First-principles data

Formula	Symmetry	System	Functional	Volume [Å³/atom]	experimental value
Nb₃S₅	#1	-	r2SCAN	18.4	-
Cs2NaInCl6	Fm-3m	-	MACE-MPA-0 (machine-learned potential)	31.1	-
Ba₂PtCu	#160	-	PBEsol	34.9	-
Ca₂Sn (dicalcium stannide)	#194	-	r2SCAN	30.0	-
RuZn₈Ge₇As₁₂P₄	#1	-	r2SCAN	21.7	-
AgIn₂	#225	-	r2SCAN	24.1	AgIn2 (I4/mcm): volume 22.17 Å³/atom (diffraction)
Ba₃Sr₂Ga₂	#12	-	r2SCAN	44.7	-
Cs₂PbV₂O₇	#166	-	r2SCAN	22.0	-
Li₁₂Mo₆O₂₃Se	#1	-	HSE06	14.0	-
C₁₆H₄Cl₄N₄	#2	-	r2SCAN+D3(BJ)-ATM	12.7	volume 12.89 Å³/atom (296 K, diffraction)
SnTe₀.₇₅S₀.₂₅	#62	chemically disordered alloy	r2SCAN+rVV10	30.6	-
ordered In₀.₂Ga₀.₈P₀.₄Sb₀.₆	#160	-	PBEsol	26.1	-
rhombohedral perovskite BiAlO₃	-	-	MACE-MPA-0 (machine-learned potential)	11.6	-
Y₇PBr₁₂	#148	-	r2SCAN+rVV10	29.2	-
ReFe₂Si	#225	-	OFR2	11.7	-
Sc₃Pt₂Au	#123	-	PBEsol	17.8	-
NaLaTeS	#166	-	r2SCAN+rVV10	30.1	-
SnGe	R-3m	-1% biaxial strain in the (0001) plane	GAM	31.9	-
LaLuCu₂O₂S₂	#99	-	HSE06	15.9	-
Ca₃Fe₂Si₃O₁₂	#230	-	HSEsol	10.7	volume 10.94 Å³/atom (100 K, diffraction)
Zr₄Pd₄In₂BiSb	#82	-	PBEsol	21.2	-
Ba₃U₂PuO₉	#12	-	r2SCAN+U	17.5	-
SrMn₂Ge₂	#139	-	r2SCAN	20.2	-
SrAuSn3	I4mm	-	PBEsol	27.1	-
ScPt₇Si₂	#139	-	r2SCAN	15.6	-
ordered Mo₀.₂₅W₀.₇₅Rh₂	#8	Cm ordering	PBEsol	14.0	-
IrRhIn₂	#47	-	PBEsol	16.4	-
La3Pt8Ge	R3m	-	r2SCAN	19.9	-
SrMoF₆	#149	biaxially strained by +0.8% in the (112̄0) plane	r2SCAN	16.9	-
L12 PtNi₃	#221	-	MACE-MPA-0 (machine-learned potential)	12.2	-
Ba₃AlO	#221	-	SevenNet-0 (machine-learned potential)	34.2	-
ZrPt₉Ga₂	#123	-	r2SCAN	15.4	-